Calculated properties

Crystal; Symmetry; System; measured; Theory; Remark; Result
Rb2PbSeS; P21/m; -; -; r2SCAN+rVV10; -; "4p orbital population per Rb atom (occupied states) 6.0; centre of gravity of the occupied Rb 4p states with respect to the top of the valence band -10.91 eV; 6s orbital population per Pb atom (occupied states) 1.8; centre of gravity of the occupied Pb 6s states with respect to the top of the valence band -7.39 eV; 6p orbital population per Pb atom (occupied states) 1.9; 4p orbital population per Se atom (occupied states) 4.9"
BiSbTe3; P2/m; -; -; MACE-MPA-0+D3(BJ) (machine-learned potential); -; bulk modulus B0 38 GPa
B20 NiSi; P213; -; bulk modulus = 161 GPa (powder, diamond anvil cell XRD at room temperature); DFT (r2SCAN); -; "pressure coefficient dω/dp of the highest optical phonon 3.7 cm-1/GPa; Grueneisen coefficient of the highest-lying vibrational mode 1.95; lowest mode gamma of vibrations at 50 cm-1 or higher 1.7; bulk modulus (K) 203 GPa"
MgMnAl; Imma; -; -; DFT (r2SCAN); -; "shear modulus μ 52 GPa; modulus of elasticity in tension 125 GPa"
AgCuZnSnTe4; I-4; F substitutional on Te (F_Te), optimal growth conditions for forming the defect; -; r2SCAN+rVV10 with HSE06 band edges; further charges may be stable; defect formation energy E^f for a mid-gap Fermi level 1.71 eV
BaNiF6; R-3m; -; -; r2SCAN+U; -; "electron mass m* in the basal (ab) plane 4.0 m_0; electron effective mass along the c axis 3.3 m_0"
CsNdP4O12; P2_1; -; -; DFT (r2SCAN); signs depend on the cell's orientation; "linear electro-optic coefficient r61 -0.01 pm/V; linear electro-optic coefficient r52 0.00 pm/V"
L12 CrPt3; Pm-3m; +0.75% biaxial strain in the (001) plane; unstrained CrPt3 (Cu3Au type, Pm-3m): saturation moment per atom = 0.545 μB (0 K, ordered state); DFT (PBEsol); -; magnetic moment 0.65 μB/atom